Simulation summary

Formula	Symmetry	System	experimental value	Method	Remark	Volume [Å³/atom]
V₂Fe₃Pt₃	#21	-	-	GGA-PBEsol	doubtful	13.0
NaTbSnCl₆	#163	-	-	r2SCAN+rVV10	-	27.6
CaZnGe	#194	-	-	SevenNet-0 (machine-learned potential)	-	22.1
Cr(BF₄)F₂	#111	-	-	r2SCAN+U	-	10.8
Hf₂MnIn	#123	-	-	PET-OMat-S (machine-learned potential)	-	18.9
NaBi3Se5	C2/m	-	-	r2SCAN+rVV10	-	28.2
Ag₅AuTe₄	#12	-	-	r2SCAN+rVV10	-	25.9
HgAsSb	#156	biaxially strained by +2% in the (0001) plane	-	GGA-PBEsol	-	25.2
Nb₁₂AuGa₃	#47	-	-	r²SCAN	-	17.3
GaS	I4/mcm	-	GaS (P63/mmc): volume 21.57 Å³/atom (diffraction)	DFT-LDA	-	19.2
SrNb₂O₅	#4	-	-	r²SCAN	-	13.4
Cd3InCr8S16	R3m	-	-	r²SCAN	-	19.6
La₂AlVO₆	#14	-	-	r2SCAN+U	-	11.6
Sr₃AsIBr₂	#123	-	-	DFT-LDA	-	34.2
CaVF₇	#11	-	-	r²SCAN	-	12.0
ZrIrGe₂	#71	-	-	r²SCAN	-	17.7
Li₂GdScF₈	#82	-	-	r²SCAN	-	11.4
RbK₂Cu₂F₇	#139	-	-	r²SCAN	-	14.5
CsNaVSe₃	#63	-	-	r2SCAN+rVV10	-	29.0
HfO₂	#29	-	HfO2 (P21/c): volume 11.53 Å³/atom (diffraction)	optPBE-vdW	-	11.3
InGa₃AlP₅	#8	-	-	DFT-LDA	-	20.7
In₂CoNiSb₂	#160	biaxially strained by +0.5% in the (10-10) plane	-	N12	-	19.2
BeZn3S4	P-43m	-	-	PET-OMat-S (machine-learned potential)	-	18.6
Hf₂WPd	#123	+1.5% [110] uniaxial strain	-	rev-vdW-DF2	-	18.2